Computed values

Formula & Space group & System & experimental value & Method & Remark & Result \\
\hline
TiAu$_2$Cd & Fm$\bar{3}$m & - & - & DFT-r2SCAN & - & density 13.04 g cm⁻³; energy relative to the most stable decomposition products 53 meV atom⁻¹; cohesive energy 3.47 eV per atom; DOS at E$_F$ 0.55 per eV per atom \\
ZnBe$_3$ReN$_5$ & Cc & - & - & r2SCAN+rVV10 & - & magnetic moment per atom 0.0 μ_B/atom \\
HfNi4Si2 & P42/mnm & - & - & DFT-r2SCAN & - & density 9.03 g cm⁻³; energy relative to the most stable decomposition products 72 meV atom⁻¹; cohesive energy 5.54 eV per atom; DOS at E$_F$ 0.63 per eV per atom \\
KInMo$_2$O$_8$ & R$\bar{3}$ & - & - & DFT-r2SCAN & - & density 4.13 g cm⁻³; energy relative to the most stable decomposition products 28 meV atom⁻¹; cohesive energy 5.21 eV per atom \\
In$_2$IBr & Pmmn & - & - & r2SCAN+rVV10 & - & largest principal effective mass of holes 1.00 m_0; energy separation between the highest and second-highest valence bands at the VBM k-point 0.21 eV; smallest splitting between the lowest and next conduction bands near the conduction band minimum 0.59 eV; smallest energy separation to the next band among states near the valence band maximum 0.00 eV; average effective mass of the heavier carrier 0.27 m_0 \\
hexagonal NaCs$_{3}$HBr$_{5}$ & P6$_{3}$/m, #176 & - & - & r2SCAN+rVV10 & - & ΔE$_f$ -1.7 eV per atom \\
GaAlP$_2$ & P$\bar{4}$m2 & - & - & DFT (LDA) & - & V/N 20 Å^3/atom \\
calcium dichloride (CaCl$_2$) & Fm$\bar{3}$m & (001) plane strained biaxially by +2% & unstrained CaCl2 (deformed rutile, Pnnm): static permittivity 10.5 & DFT-PBEsol & - & static dielectric constant κ 11 \\
sodium indate (NaInO$_2$) & R$\bar{3}$m & (0001) plane strained biaxially by +2.4% & - & DFT-PBEsol & - & V/N 13 Å^3/atom \\
calcite LuBO3 & R-3c & - & - & r2SCAN+rVV10 & - & magnetic moment per atom 0.0 μ_B/atom \\
Sc$_2$TcCo & Fm$\bar{3}$m & - & - & DFT-r2SCAN & - & V/N 16 Å^3/atom \\
antimonyl iodide (SbOI) & Cmce & - & - & vdW-DF3-opt2 & - & calculated E$_{gap}$ 1.4 eV \\
LiFe$_3$N & P4/mmm & - & - & DFT-r2SCAN & - & largest local moment 2.66 μ_B; net magnetization 1.65 T; spin polarization ratio at the Fermi energy (absolute value) 81 %; energy gain of the FM state over the most stable alternative spin configuration 32.3 meV per magnetic atom \\
RuIr & P4/mmm & - & - & DFT-r2SCAN & - & ΔE$_f$ 0.0 eV per atom \\
LuPaO$_4$ & R$\bar{3}$m & - & - & DD-r2SCANH with spin-orbit coupling & - & excess of the smallest direct bandgap over the fundamental bandgap at the DD-r2SCANH level 0.11 eV \\
GeSSe & - & two-dimensional crystal & - & DFT-r2SCAN & - & calculated E$_g$ (direct) 0.984 eV \\
PrPdPtB & P3212 & - & - & DFT-PBE & - & density 10.68 g cm⁻³; energy relative to the most stable decomposition products 10 meV atom⁻¹; DOS at E$_F$ 0.31 per eV per atom \\
Rb$_2$PtC$_2$ & P$\bar{3}$m1 & - & - & PET-OMat-S (machine-learned potential) & - & lattice thermal conductivity at 300 K, averaged over x, y and z 5.567 W/m·K; lattice thermal conductivity κ$_⊥$ (normal to c) at 300 K 1.214 W/m·K; c-axis κ$_{lat}$ at 300 K 14.27 W/m·K; lattice thermal conductivity (κ$_{xx}$ + κ$_{yy}$ + κ$_{zz}$)/3 at 300 K with one isotope per element 5.617 W/m·K \\
lithium orthomolybdate (Li$_2$MoO$_4$) & P$\bar{1}$ & - & Li2MoO4 (R-3): formation enthalpy -1520 kJ/mol (298.15 K, National Bureau of Standards evaluation of thermochemical measurements) & DFT-r2SCAN & - & ΔE$_f$ -2.3 eV per atom \\
KSbTe$_2$ & C2/c & - & - & r2SCAN+rVV10 & without LO-TO splitting & highest optical phonon frequency at Γ 169 cm⁻¹ \\
KCdSn3 & I4mm & - & - & DFT-r2SCAN & - & hyperbolic window width ΔE 1.01 eV; CIELAB chroma 12; CIELAB lightness 72; colour coordinate a* 2; CIE 1976 colour parameter b* -11; lowest plasma energy E$_p$ over electric-field directions 1.79 eV \\
Ho2Ni2BeB6 & Cmmm & element: Be & - & a learned potential, harmonic, on a structure that the potential relaxed and DFT didn't & - & wavenumber of the lowest-lying q = 0 optical phonon computed with an ML potential (negative for an unstable mode) 128 cm⁻¹; highest zone-centre mode wavenumber from an ML force field neglecting LO/TO splitting 950 cm⁻¹; lowest cell-doubling zone-boundary phonon frequency (MLIP, imaginary modes shown as negative) 95 cm⁻¹; frequency of the most unstable phonon mode with a machine-learned interatomic potential (negative, or 0 if all modes are stable) 0 cm⁻¹; MLIP maximum phonon frequency 965 cm⁻¹; mean phonon frequency ⟨ω⟩ (MLIP) 422 cm⁻¹ \\
CaRh$_2$Si$_2$ & I4/mmm & - & - & DFT-PBEsol & - & ΔE$_f$ -1.0 eV per atom \\
Cs$_2$InSbCl$_6$ & Fm$\bar{3}$m & - & - & r2SCAN+rVV10 & - & density 3.51 g cm⁻³; energy relative to the most stable decomposition products 147 meV atom⁻¹; cohesive energy 3.10 eV per atom \\
NiCu$_2$Zn (111) surface & P4/mmm & - & - & PET-MAD (on structures that it relaxed, not DFT) & - & E$_a$(H$_2$(g) dissociative adsorption, MLIP//MLIP) 0.00 eV; dissociation barrier of adsorbed H$_2$ (MLIP, on MLIP-relaxed structures) 0.04 eV \\
ZrMoN$_2$ & P$\bar{6}$m2 & - & - & DFT-PBEsol & - & density of states within about 0.2 eV of the Fermi energy 0.431 states/eV per atom; Fermi velocity averaged over the Fermi surface 4.551 10⁵ m/s \\
NaBaBr$_3$ & Pnma & - & - & PBE0 & - & PBE0 band gap 5.75 eV \\
indium monobromide (InBr) & I4$_1$/amd & - & - & HSE06+D3 & - & magnetic moment per atom 0.0 μ_B/atom \\
CaBi$_2$S$_4$ & R$\bar{3}$m & - & - & r2SCAN+rVV10 & - & exfoliation energy normalised by in-plane area 16.6 meV/Å² \\
ScRhSb & F$\bar{4}$3m & - & - & linear response in PBEsol & - & dimensionless e-ph coupling constant 0.43 \\
Cs2HgFe(CN)6 & Fm-3m & no spin & - & r2SCAN+rVV10 & - & density 3.61 g cm⁻³; cohesive energy 5.18 eV per atom \\
LiRhSb & P4/nmm & - & - & DFT-r2SCAN & - & bulk resistivity at room temperature 46 micro-ohm cm \\